HSE06 gives carbon on the oxygen site in melt-quenched amorphous La$_{18.18}$Hf$_{18.18}$O$_{63.64}$ (at.%) (mean over sites) (remark: this method failed its lab check; a learned potential made the glass) an ε(+1/-2) − E$_{v}$ of 3.46 eV and an E$_{c}$ − ε(+1/-2) of 1.87 eV.

the Boltzmann equation for a metal (r2SCAN, scaled by Ziman's formula, with PBEsol's spin-orbit correction) predicts that In$_{5}$Te$_{6}$ (C2/m, no. 12) has a r2SCAN Ziman electron-phonon resistivity at 77 K, SOC-corrected where applicable of 8.38 μΩ-cm.

r2SCAN+U gives RbFeInF$_{6}$ (C2, no. 5) a computed lowest direct bandgap of 2.35 eV.

r2SCAN gives Mg2SeS (P3m1) an average linear thermal expansivity at T = 300 K of 5.7 ppm/°C, a mean α$_{L}$ (300–1000 K) of 6.6 ppm/°C, an α$_{L}$ (full QHA, 300 K) of 5.8 ppm/°C, an average Gruneisen parameter at 300 K of 0.60, an isochoric temperature derivative of pressure at 300 K of 0.90 MPa/K and a zero-point volume expansion of 0.56 % of volume.

r2SCAN with HSE06 band edges predicts that Li on Cd's site in CdO (Fm-3m) (in the growth that favours it most) (remark: further charges may be stable) has a formation energy ΔE$_{f}$ with the Fermi level at the center of the bandgap of 1.49 eV.

r2SCAN predicts that YPd$_{3}$Zn$_{9}$ (C2/m, no. 12) (remark: metallic, and in good metals electrons carry most of the heat) has a bulk modulus divided by modulus of rigidity of 2.55, a longitudinal elastic wave velocity (v$_{l}$) of 4.57 km s⁻¹, a sound velocity v$_{T}$ (shear mode) of 2.32 km s⁻¹, a Debye sound velocity v$_{D}$ of 2.60 km s⁻¹, a Debye temperature (Θ$_{D}$) of 310 K and a minimum phonon thermal conductivity of 0.82 W m-1 K-1.

r2SCAN predicts that BaTa$_{2}$O$_{6}$ (barium metatantalate) (Pbam, no. 55) (at 600 K) has a lattice thermal conductivity (κ$_{l}$) along [100] of 1.6 W m-1 K-1, a κ$_{ph}$ ∥ b of 1.5 W m-1 K-1 and a lattice thermal conductivity along the c axis of 4.9 W m-1 K-1.

HSE06 gives the (010) surface of CoSbS (Pbca) (ending in Sb over Co, from the bulk band edges) a surface ionization energy of 5.53 eV.

r2SCAN+rVV10 predicts that CaMoO$_{4}$(001) (I4$_{1}$/a) with a Lu$_{2}$O$_{3}$(100) (Ia$\bar{3}$) overlayer has a W$_{sep}$ of 1.40 J/m^2, a shortest nearest-neighbor distance across the interface of 2.15 Å and an interface dipole of 0.150 eV.

r2SCAN predicts that BiNbO$_{4}$ (bismuth orthoniobate) (C2, no. 5) has a m$_{e}$* along a of 0.80 m0, a b-axis electron effective mass of 1.4 m0 and an electron effective mass perpendicular to the ab plane of 8.4 m0.

r2SCAN gives YCu$_{2}$Al (R$\bar{3}$m, no. 166) a reflectance trough wavelength of 390 nm and a reflectance at the dip of 32 %.

r2SCAN+rVV10 with HSE06 band edges predicts that the Ca$_{5}$P$_{3}$O$_{12}$F(11$\bar{2}$0) (P6$_{3}$/m)/Ag$_{3}$PSe$_{4}$(010) (Pmn2$_{1}$) heterojunction has a valence band offset of Ca$_{5}$P$_{3}$O$_{12}$F with respect to Ag$_{3}$PSe$_{4}$ of -2.26 eV and a conduction band offset of Ca$_{5}$P$_{3}$O$_{12}$F with respect to Ag$_{3}$PSe$_{4}$ of 3.96 eV.

PBEsol predicts that A15 Zr3Au (Pm-3n) has a computed band gap of 0.00 eV. When it is measured, the band gap is 0 eV (a metal, no gap).

r2SCAN gives WMoVC3 (P-6) a softest optical mode frequency at q = 0 (negative if unstable) of 199.6 cm^-1.

r2SCAN predicts that the (110) surface of MgCd$_{3}$O$_{4}$ (P$\bar{4}$3m, no. 215) (outermost layer MgCdO$_{2}$, subsurface O, from the bulk band edges) has a surface electron affinity (EA) of 5.04 eV.

r2SCAN gives Ta$_{8}$AlGaGe$_{2}$ (P422, no. 89) (-2.4% biaxial strain in the (001) plane) a softest optical mode frequency at q = 0 (negative if unstable) of 93.56 cm^-1.